formula	space group	theory	E_f [eV/atom]	lab value
HfMn₆Sn₆	P6/mmm, no. 191	DFT (r2SCAN)	-0.1	-
NiAs-type PtSn	P63/mmc	hybrid DFT (HSE06)	-0.7	formation enthalpy = -117 kJ/mol (at 298 K, by direct calorimetry)